Calculations on BeSe₂Zn (Pmc2₁, no. 26) with r²SCAN yield a net magnetization of 0.00 μ_B/atom.

With HSE06, we obtain for MoPt₃S₈ (C2/m, no. 12) (remark: not the ground state) a net magnetization of 0.17 μ_B/atom.

Calculations on F₆Na₂Np (P321, no. 150) with r2SCAN+U yield a net magnetization of 0.00 μ_B/atom.

With r2SCAN+U, we obtain for Co₂Gd₂O₇Sr (P2₁, no. 4) a net magnetization of 0.00 μ_B/atom.

Calculations on Hf₂MoO₇ (P2₁/m, no. 11) with r2SCAN+rVV10 yield a net magnetization of 0.00 μ_B/atom.

With GGA-PBEsol, we obtain for Fe-langasite Fe₃NbO₁₄Si₂Sr₃ (FM configuration) a net magnetization of 0.65 μ_B/atom.

Calculations on Ti2FeSi2 (C2/m) with r²SCAN yield a net magnetization of 0.00 μ_B/atom.

With EV93, we obtain for Co₂PdRu (P2₁/m, no. 11) a net magnetization of 0.90 μ_B/atom.

Calculations on Co₄GeNb₅ (P4/mmm, no. 123) with r²SCAN yield a net magnetization of 0.00 μ_B/atom.

With r2SCAN+rVV10, we obtain for Cl₄ORbU (C2/m, no. 12) a net magnetization of 0.00 μ_B/atom.

Calculations on Al₂Pd₂Ti₃ (R3̄m, no. 166) with r²SCAN yield a net magnetization of 0.56 μ_B/atom.

Calculations on awaruite (FeNi₃) with TM yield a net magnetization of 1.24 μ_B/atom. When it is measured, the saturation moment per atom is 1.22 μB (single crystal, 300 K, atomically ordered, volume magnetization).

Calculations on Cl₄EuZn (I4₁/a, no. 88) with r2SCAN+rVV10 yield a net magnetization of 1.17 μ_B/atom.

Calculations on NpO₆Y₂ (Immm, no. 71) with r2SCAN+rVV10 (remark: the magnetic order is undecided) yield a net magnetization of 0.11 μ_B/atom.

Calculations on Zn18NiW17N36 (P3m1) with r²SCAN yield a net magnetization of 0.00 μ_B/atom.

With GGA-PBEsol, we obtain for the (100) facet of antiperovskite AsCr₃N (10.5 Å thin film) (remark: doubtful: the cells may be in different spin or electronic states, so their differences needn't come from the stated change) a net magnetization of 0.30 μ_B/atom.

With r²SCAN, we obtain for Pd2Co8Ni (C2/m) a net magnetization of 1.49 μ_B/atom.

With r2SCAN+U, we obtain for ordered spinel Li₂MgMn₃O₈ a net magnetization of 0.64 μ_B/atom. Experimentally, it has a net moment of 0.643 μB/atom (roughly, at 1.8 K, by magnetisation measurements, on a polycrystal).

With r²SCAN, we obtain for Cd₃FeY₁₀ (P6₃/mmc, no. 194) a net magnetization of 0.00 μ_B/atom.

With r2SCAN+rVV10, we obtain for BeGaAsTe (Pna21) a net magnetization of 0.00 μ_B/atom.

Calculations on GaMnTa (Imma, no. 74) with r²SCAN yield a net magnetization of 0.00 μ_B/atom.

With r²SCAN, we obtain for NOTi₂ (R3̄m, no. 166) a net magnetization of 0.00 μ_B/atom.

Calculations on CaFeOS (P2₁, no. 4) (-1.2% biaxial strain parallel to (100)) with LDA yield a net magnetization of 0.00 μ_B/atom.

Calculations on YPaS3 (Pnma) with r²SCAN yield a net magnetization of 0.00 μ_B/atom.